| formula | conventional cell volume [Å³], experimental |
|---|---|
| YbCdAu (Pnma, 12 atoms per cell, diffraction) | 277.4 |
| LaCrSb3 (orthorhombic layered LaCrSb3 type, Pbcm, 20 atoms per cell, 5 K, neutron powder diffraction) | 499.7 |
| V3Rh5 (Amm2, Z = 2) | 217.2 |
| S (orthorhombic alpha, Fddd, 128 atoms per cell, 100 K, powder XRD) | 3225 |
| Nb5Si3 (β, W5Si3 type, I4/mcm, Z = 4) | 507 |
| GdAgMg (P-62m, Z = 3) | 214.5 |
| Zn4B6O13 (I-43m, 46 atoms per cell, 220 K, diffraction) | 417.5 |
| CeTe (NaCl type, Fm-3m, 8 atoms per cell) | 255.6 |
| C12H14O16Zn3 (P-1, 45 atoms per cell, 298 K, diffraction) | 438.3 |
| LiCu3TiSe4 (P-43m, 9 atoms per cell, single crystal, 293 K, single-crystal X-ray diffraction) | 186.4 |
| Mn3AlC (cubic, fcc metal sublattice with interstitial C, Pm-3m, 5 atoms per cell) | 57.96 |
| MnSb2O6 (P321, Z = 3, diffraction) | 316.8 |